Experimentally, ReB2 (P63/mmc) has a Debye temperature of 731 K (hexagonal ReB2 type, 295 K, from elastic constants, resonant ultrasound spectroscopy). At the DFT-PBEsol level, hexagonal ReB2 shows a longitudinal speed of sound of 7.58 km/s, a transverse speed of sound of 4.72 km/s and a Debye temperature of 740 K.
At the DFT (r2SCAN) level, PtCeH5 (space group Imm2, orthorhombic) shows a hole mass (along c) of 0.33 m_e, a hole mass (along a) of 3.1 m_e and a hole mass (along b) of 3.1 m_e.
According to r2SCAN+rVV10, cubic RbH (100) grown on monoclinic ZrSe3 (001) has a work of separation of 0.282 J/m², a shortest distance across of 3.47 Å and an interface dipole of -1.70 eV.
At the r2SCAN+rVV10 level, In2NaCs3Br6 (space group C2/m, monoclinic) shows a nearest neighbours (Na–Br) of 3.05 Å, a nearest neighbours (In–Br) of 3.30 Å and a nearest neighbours (Cs–Br) of 3.52 Å.